Computed values

Crystal & Symmetry & Theory & Result & observed \\
\hline
CsGdTe$_2$ & R-3m & HSE06 & computed E$_g$^dir 2.04 eV; computed electronic band gap E$_g$ with SOC included 1.66 eV & - \\
SrMg$_{14}$VO$_{16}$ & Pmmm & r²SCAN+U & largest magnetic moment from the spin density integrated over an atomic sphere 2.11 Bohr magnetons & - \\
NaBiO2 & C2/c & r²SCAN+rVV10 & average volume per atom 15.1 Å³ per atom & volume = 15.60 Å³/atom (diffraction) \\
AgCd$_2$GaSe$_2$S$_2$ & Cm & r2SCAN & non-SOC r2SCAN band gap 0.44 eV & - \\